First-principles data

Q: What does DFT-PBE give for BaCr2NdO6 (P4/mmm)?
A: The bulk modulus is 178 GPa.

Q: What does r2SCAN+rVV10 give for IrReSi2 (P2_1)?
A: The bulk modulus is 213 GPa.

Task: estimate the DFT-r2SCAN result for LiPd5Zn4 (P4/mmm).
Answer: bulk modulus 132 GPa

As measured, GeO2 (rutile, P42/mnm) at ambient pressure has a bulk modulus of 265 GPa (single crystal, isothermal, K' assumed 4, diamond anvil cell XRD).
Task: estimate the DFT-PBEsol result for rutile GeO2 (P42/mnm) (at 4 GPa).
Answer: bulk modulus 252 GPa

Task: estimate the DFT-PBEsol result for CN2Ti4 (I4/mmm).
Answer: bulk modulus 240 GPa

Task: estimate the DFT-PBEsol result for CsCl-type OsTi.
Answer: bulk modulus 270 GPa

Experiment gives BeSe (F-43m) a bulk modulus of 92.2 GPa.
Q: What does DFT (LDA) give for zinc-blende BeSe (F-43m)?
A: The bulk modulus is 84 GPa.

Q: What does r2SCAN+rVV10 give for Gd2In (P63/mmc)?
A: The bulk modulus is 56 GPa.

Q: What does PET-OMat-S (machine-learned potential) give for fluorite-type H2Lu?
A: The bulk modulus is 88 GPa.

Task: estimate the DFT-PBEsol result for BeLiSb (P4/nmm).
Answer: bulk modulus 44 GPa

Task: estimate the DFT-PBE result for CrV4N5 (P-6m2).
Answer: bulk modulus 337 GPa

In the lab, Nb2CAs (P63/mmc) shows a bulk modulus of 224 GPa (295 K, synchrotron X-ray diffraction in a diamond anvil cell to 41 GPa).
Task: estimate the DFT-PBE result for Nb2CAs MAX phase (P63/mmc).
Answer: bulk modulus 206 GPa

Q: What does r2SCAN+rVV10 give for Ag4C16Cl7Cs3 (Pm)?
A: The bulk modulus is 63 GPa.

Q: What does DFT-PBE give for Nb3W (Pm-3n)?
A: The bulk modulus is 195 GPa.

Q: What does DFT-PBEsol give for CGeMo2 (P-6m2)?
A: The bulk modulus is 263 GPa.

In experiments on LuO4V (I41/amd), the bulk modulus is 147 GPa (powder, high-pressure X-ray diffraction in methanol-ethanol).
Q: What does DFT-PBEsol give for zircon LuO4V?
A: The bulk modulus is 147 GPa.